Calculations on La₂Bi [I4/mmm, tetragonal] with r2SCAN yield a density of states within about 0.4 eV of the Fermi level of 1.117 states/eV per atom. With r2SCAN+rVV10, we obtain for Ge23Si4 [Fd-3m] a calculated band gap of 0.6 eV. Calculations on Mg2SiO4 [Fd-3m] (+1.6% biaxial strain in the (001) plane, other dimensions held) with HSE06@PBE yield a calculated smallest direct gap of 6.585 eV. Experiment gives unstrained Mg2SiO4 (forsterite, Pnma) an optical gap of 7.5 eV (single crystal, onset of absorption, possibly excitonic, band gap may be higher, optical transmission). Calculations on CaSnBr₄ [P2₁/m, monoclinic] with r2SCAN+rVV10 yield a calculated band gap of 3.1 eV. With r2SCAN, we obtain for LiCu₂Zn₂Ga [P3̄m1, trigonal] a density of 7.24 g/cm³, an energy above competing phases of 39 meV/atom, a cohesive energy of 2.68 eV/atom and a states at Fermi level of 0.20 per eV per atom. With r2SCAN, we obtain for Pb₆Sn(CO₃)₇ [R3, rhombohedral] a density of 6.42 g/cm³, an energy above competing phases of 42 meV/atom and a cohesive energy of 5.26 eV/atom. With r2SCAN+rVV10, we obtain for Y₃RhTe₄ [Amm2, orthorhombic] an energy of formation of -1.5 eV/atom. With r2SCAN, we obtain for hcp Zn [P63/mmc] a volume of 15 Å³/atom. As measured, Zn (P63/mmc) has a volume of 15.21 Å³/atom (diffraction). Calculations on cubic cesium trichlorostannate [Pm3̄m, cubic] with HSE06 yield a calculated least direct gap of 1.14 eV. Measurements on it find a band gap of 2.83 eV (cubic perovskite, powder, 300 K, UV-visible diffuse reflectance). Calculations on Cs₂SrTa₂O₇ [Cmmm, orthorhombic] with r2SCAN+rVV10 yield a density of 6.85 g/cm³ and a cohesive energy of 6.35 eV/atom. With HSE06+D3, we obtain for UTiO5 [Pbcm] a volume of 13 Å³/atom. Calculations on Cu20Ge19O30 [P2/m] with r2SCAN yield a density of 6.96 g/cm³, an energy above competing phases of 104 meV/atom, a cohesive energy of 4.51 eV/atom and a states at Fermi level of 0.12 per eV per atom.